Within r2SCAN meta-GGA, Cs2TiCl6 (space group Fm-3m) ((001) biaxial strain, ε = -0.8%) is found to have a computed band gap of 2.6 eV. Experiment gives Cs2TiCl6 (Fm-3m) an optical gap of 2.54 eV (film, optical absorption onset).

Within r2SCAN+rVV10, Hg6PtCl4 (space group C2/m) is found to have a density of 8.52 g/cm³, a cohesive energy of 1.93 eV/atom and a states at Fermi level of 0.113 per eV per atom.

Li9Y (space group R-3m) was studied in r2SCAN meta-GGA, where its volume equals 23 Å³ per atom.

Nb3ZrN4 (space group P-6m2) was studied in r2SCAN meta-GGA, where its lowest optical phonon at the zone centre (negative if imaginary) equals 115.5 cm⁻¹.

Within r2SCAN+U, Tl2CuCoCl6 (space group I4/m) (remark: the magnetic order is undecided) is found to have a largest atomic moment of 2.59 μB, a magnetisation of 0.00 T and a lead of parallel spins over the best other order of 0.0 meV per magnetic atom.

Within a switching path, ordered GeBr0.5Cl1.5 (space group P21/m) is found to have an ideal switching field of 0.0 MV/cm.

Within r2SCAN meta-GGA, MgPtAu4 (space group Amm2) is found to have a magnetic moment of 0.0 μB per atom.

RbLuO2 (space group R-3m) was studied in r2SCAN meta-GGA, where its density equals 7.42 g/cm³, its energy above competing phases equals -104 meV/atom and its cohesive energy equals 5.60 eV/atom. Experiment gives it a density of 7.6 g/cm³.

Na2AcIn (space group Fm-3m) was studied in r2SCAN meta-GGA, where its density equals 5.39 g/cm³, its cohesive energy equals 2.11 eV/atom and its states at Fermi level equals 0.233 per eV per atom.

ordered Ti0.5Zr0.5Ni (space group Fm-3m) (in the TiNi2Al lattice) was studied in r2SCAN meta-GGA, where its magnetic moment equals 0.0 μB per atom.

MgPtF6 (space group R-3) was studied in r2SCAN meta-GGA, where its shear modulus equals 30 GPa and its Young's modulus equals 71 GPa.

CaCdO2 (space group I41/amd) was studied in HSE06 hybrid DFT, where its formation energy equals -2.0 eV per atom.

Within GGA-PBEsol, LuAuGe (space group P63mc) (remark: doubtful) is found to have a resistivity from phonons at 300 K (in the basal plane) of 56.37 μΩ cm, a resistivity from phonons at 300 K (along c) of 127.1 μΩ cm, an electron-phonon coupling constant λ of 0.155 and an electrons' mean free path at 300 K of 18.33 nm. When it is measured, the resistivity is 90 μΩ cm (polycrystal, 300 K).

Within GGA-PBE, GeVO4 (space group I41md) is found to have a density of 5.24 g/cm³, an energy above competing phases of 34 meV/atom and a cohesive energy of 5.54 eV/atom.

Within PET-OMAD-S (machine-learned potential), Pb2Zn2STe3 (space group Pm) is found to have a lowest optical phonon at the zone centre (negative if imaginary) of 27.20 cm⁻¹.

greenockite (CdS) was studied in GGA-PBE, where its volume equals 26 Å³ per atom. Experiment gives CdS (P63mc) a volume of 25.12 Å³/atom (diffraction).

Ru2Ti3 (space group I4/mmm) was studied in r2SCAN meta-GGA, where its bulk modulus equals 196 GPa.

Within GGA-PBEsol, B3 AlP ((001) biaxial strain, ε∥ = +2%, ε⊥ = 0) is found to have an energy relative to the unstrained cell of 9.467 meV/atom and a mean in-plane stress, positive in tension of 3.585 GPa.

Ca5Pd2Pb (space group I4/mcm) (spin-restricted) was studied in r2SCAN meta-GGA, where its density equals 4.54 g/cm³, its cohesive energy equals 3.33 eV/atom and its states at Fermi level equals 0.53 per eV per atom.

Within r2SCAN meta-GGA, RbNaMg2F6 (space group Pmc21) is found to have a density of 3.57 g/cm³, an energy above competing phases of 27 meV/atom and a cohesive energy of 4.55 eV/atom.

WMoSO3 (space group Amm2) was studied in PET-MAD-S 1.6 (machine-learned potential), where its volume equals 13 Å³ per atom.

Within r2SCAN meta-GGA, Pd3InSnS2 (space group R-3m) is found to have a magnetic moment of 0.0 μB per atom.

BaGeF4 (space group Aem2) was studied in r2SCAN+rVV10, where its formation energy equals -3.3 eV per atom.

Within GGA-PBEsol, In2AlN3 (space group P-3m1) (+1.2% strain applied along the [0001] axis) is found to have a mean transverse strain of -0.221 %.

Ba3Cu2Te4 (space group I-42d) was studied in GGA-PBE, where its volume equals 32 Å³ per atom.

Within HSE06 hybrid DFT, Hg2SnSe4 (space group I-4) is found to have a computed least direct gap of 0.88 eV.

Sr2NH (space group R-3m) was studied in HSE06 hybrid DFT, where its formation energy equals -0.6 eV per atom.

Within r2SCAN+D4, LuSI (space group Pmmn) is found to have a density-of-states mass of the electrons of 1.00 mₑ, an electrons' least distance to the next band, among the states near their edge of 0.27 eV, an electron mass in the lightest direction of 0.34 mₑ, an electron mass in the heaviest direction of 2.72 mₑ, an electrons' distance to the next band at their edge of 0.39 eV and a density-of-states mass of the holes of 0.77 mₑ.

GaAlV2O8 (space group C2) was studied in r2SCAN meta-GGA, where its formation energy equals -2.6 eV per atom.

BeCl2 (space group P-3m1) was studied in HSE06 hybrid DFT, where its computed band gap equals 7.1 eV.

Within r2SCAN meta-GGA, ZnFe2TcO6 (space group R3) is found to have a magnetisation of 0.79 T.

Within MACE-MPA-0 (machine-learned potential), CsAuBr2Cl (space group Cm) is found to have a volume of 36 Å³ per atom.